Calculated properties

1. Al1 Ti1 V1 W1 (space group F-43m): DFT-r2SCAN N_3d(E_F) of Ti in states/(eV·Ti atom) 0.55, N_3d(E_F) of V in states/(eV·V atom) 0.28, N_5d(E_F) of W in states/(eV·W atom) 0.16, N_3p(E_F) of Al in states/(eV·Al atom) 0.046
2. Ba1 Cr1 F1 Se2 (space group P21/m), T = 300 K: DFT-r2SCAN median speed of the phonons responsible for heat conduction along the easiest heat-flow direction 1.7 km s⁻¹, median phonon lifetime (heat-carrying modes, κ_max direction) 5.4 ps
3. SmNiGa (space group Pnma): DFT-r2SCAN average Bader volume of Sm 18.7 Å^3, average Bader volume of Ni 17.8 Å^3, average Bader volume of Ga 18.8 Å^3
4. In1 N4 P1 Zn2 (space group Pmn21), electron carriers: HSE06 with spin–orbit coupling Seebeck coefficient α for a doping density of 1e+18/cm³ at 300 K -334 uV/K, Seebeck coefficient α for a doping density of 1e+19/cm³ at 300 K -152 uV/K, Seebeck coefficient α for a doping density of 1e+20/cm³ at 300 K -42 uV/K
5. GaInNAs (space group Pmn21), -2% biaxial strain in the (001) plane: DFT-HSE06 volume per atom 18.4 Å3/atom
6. FeSi4As4 (space group P1), Fe vacancy: r²SCAN with HSE06 band edges (0/−) charge transition level above the VBM 1.30 eV, (0/−) charge transition level below the CBM 0.44 eV, (−/2−) charge transition level above the VBM 1.56 eV, (−/2−) charge transition level below the CBM 0.19 eV
7. Cu1 Ga1 O3 S1 Sr2 (space group P4/nmm), lanthanum-on-strontium substitution, Wyckoff position 2c at (0.25, 0.25, 0.18): r²SCAN with HSE06 band edges (+/0) charge transition level above the VBM 2.04 eV, (+/0) charge transition level below the CBM 0.02 eV
8. Ag1 Pb1 Tb1 (space group P63mc): r²SCAN with spin–orbit coupling (remark: The undoped crystal's own electrons and holes change the coefficient by 10 μV/K or more up to 10²⁰ per cm³ at 300 K, up to 10²⁰ at 600 K and up to 10²¹ at 900 K, and the second set's often at heavier doping and lower temperature too. Those values, of which some even have their sign reversed, hang on the overlap, and on giving electrons and holes the same relaxation time. r2SCAN can close a real gap. In the DFT code and without spin-orbit coupling, HSE06 gives these bands no gap) n_i(300 K) 3.5e+20 per cm³, n_i(600 K) 3.8e+20 per cm³, n_i(900 K) 4.4e+20 per cm³
9. C15 LaRh2 (space group Fd-3m): rev-vdW-DF2 volume per atom 18.6 Å3/atom [experiment: volume 18.49 Å³/atom (diffraction)]
10. Ir8 Ni2 V1 (space group C2/m): DFT-r2SCAN magnitude of the Ni quadrupole coupling constant 5.62 MHz, highest Ni NQR frequency 3.14 MHz
11. amorphous Nb69Ti31 oxide: r²SCAN+rVV10 (remark: a learned potential made the glass) harmonic heat capacity at 100 K 0.210 J/(g K), harmonic heat capacity at 150 K 0.324 J/(g K), harmonic heat capacity at 200 K 0.412 J/(g K), harmonic heat capacity at 250 K 0.478 J/(g K), harmonic heat capacity at 300 K 0.528 J/(g K), harmonic heat capacity at 400 K 0.592 J/(g K)
12. Ba2 Mn1 Nb1 O6 (space group I4/mmm): r²SCAN+U (remark: without LO-TO splitting) highest Γ-point phonon frequency 780 1/cm